Simulation summary

We ran r²SCAN+rVV10 on trimagnesium diarsenide (No. 206) and found that its calculated least direct gap is 1.80 eV. When Mg3As2 (Ia-3) is measured, the band gap is 2.6 eV (cubic). We ran HSE on thallium(I) metaphosphate (No. 114) and found that its calculated least direct gap is 4.60 eV, its calculated band gap with spin-orbit coupling is 4.30 eV and its calculated least direct gap with spin-orbit coupling is 4.37 eV. When Tl3TaS4 (I-43m) is calculated with AM05, the calculated least direct gap is 2.60 eV. Measurements on it find a band gap of 2.7 eV (optical absorption edge). We ran r²SCAN+rVV10 on UO(P2O7) (No. 12) and found that its calculated least direct gap is 1.57 eV and its calculated band gap with spin-orbit coupling is 1.45 eV. We ran HSE06+D3 on diamond cubic Si (Fd-3m) and found that its calculated least direct gap is 3.33 eV, its density is 2.38 g/cm³ and its energy above competing phases is 0 meV/atom. As measured, it has a smallest direct gap of 3.4 eV (300 K) and a density of 2.329 g/cm³ (diamond, 300 K). When C5H12N2O3 (No. 13) is calculated with HSE, the calculated least direct gap is 7.26 eV and the calculated band gap with spin-orbit coupling is 6.96 eV. We ran HSE on C12H26Cl2N6O12Pd (No. 2) and found that its calculated least direct gap is 4.01 eV and its calculated band gap with spin-orbit coupling is 3.96 eV. We ran HSE on C6H4BO2Cl (No. 15) and found that its calculated least direct gap is 4.54 eV and its calculated band gap with spin-orbit coupling is 4.51 eV. When BeAl2GeN4 (No. 7) is calculated with HSE, the calculated least direct gap is 5.36 eV, the density is 4.07 g/cm³ and the energy above competing phases is 18 meV/atom. When Fr2AgInI6 (No. 225) is calculated with HSE, the calculated least direct gap is 0.12 eV and the calculated band gap with spin-orbit coupling is 0.00 eV. When radon(II) fluoride (No. 194) is calculated with HSE06+D3, the calculated least direct gap is 4.30 eV, the density is 5.49 g/cm³ and the energy above competing phases is 29 meV/atom. When CsTa(PO4)2 (No. 12) is calculated with r²SCAN, the calculated least direct gap is 4.06 eV and the calculated band gap with spin-orbit coupling is 3.90 eV. When strontium zincate (No. 166) is calculated with HSE, the calculated least direct gap is 4.50 eV and the calculated band gap with spin-orbit coupling is 3.84 eV. In the lab, SrZnO2 (Pnma) shows a band gap of 3.95 eV (nanostructure, optical absorption edge). We ran HSE on Sr2BeGe2O7 (P-421m) and found that its calculated least direct gap is 5.76 eV and its calculated band gap with spin-orbit coupling is 5.59 eV. When Na2CaPbO4 (No. 10) is calculated with HSE, the calculated least direct gap is 2.64 eV, the calculated band gap with spin-orbit coupling is 2.47 eV and the calculated least direct gap with spin-orbit coupling is 2.64 eV. We ran HSE on Ba3PO2N2H (No. 62) and found that its calculated least direct gap is 3.89 eV and its calculated band gap with spin-orbit coupling is 3.75 eV. We ran HSE on C10H8CoN2S2 (No. 15) and found that its calculated least direct gap is 3.23 eV. When NaAg2InCl6 (No. 146) is calculated with HSE, the calculated least direct gap is 3.47 eV and the calculated band gap with spin-orbit coupling is 3.41 eV. When CaNbVO6 (No. 163) is calculated with HSE, the calculated least direct gap is 3.68 eV and the calculated band gap with spin-orbit coupling is 3.57 eV. When disulphur dinitride (No. 14) is calculated with HSE, the calculated least direct gap is 3.89 eV. When MgB2C2 (No. 72) (non-spin-polarized) is calculated with HSE, the calculated least direct gap is 1.56 eV and the density is 2.56 g/cm³. When silver antimony diselenide (No. 15) is calculated with HSE, the calculated least direct gap is 1.47 eV, the calculated band gap with spin-orbit coupling is 1.04 eV and the calculated least direct gap with spin-orbit coupling is 1.43 eV. Experimentally, AgSbSe2 (Fm-3m) has a band gap of 0.58 eV (298 K). When C14H13AgN2O10 (No. 2) is calculated with r²SCAN+rVV10, the calculated least direct gap is 2.28 eV. When barium metaniobate (No. 83) is calculated with HSE, the calculated least direct gap is 3.75 eV and the calculated band gap with spin-orbit coupling is 3.22 eV. When BaNb2O6 (C2221) is measured, the band gap is 3.84 eV (powder, diffuse reflectance) and the band gap is 3.77 eV (powder, diffuse reflectance). When RbUO3I (No. 11) is calculated with r²SCAN+rVV10, the calculated least direct gap is 1.55 eV and the calculated band gap with spin-orbit coupling is 1.12 eV. We ran HSE on RbNaBi2O4 (No. 5) and found that its calculated least direct gap is 3.11 eV, its calculated band gap with spin-orbit coupling is 2.98 eV and its calculated least direct gap with spin-orbit coupling is 3.00 eV. When niobium oxide trifluoride (No. 63) is calculated with HSE, the calculated least direct gap is 4.04 eV and the calculated band gap with spin-orbit coupling is 4.03 eV. When double perovskite strontium nickel molybdate (No. 87) is calculated with HSE, the calculated least direct gap is 3.45 eV. We ran HSE on Ca2CuNSe (P4/mmm) and found that its calculated least direct gap is 2.30 eV and its calculated band gap with spin-orbit coupling is 1.43 eV.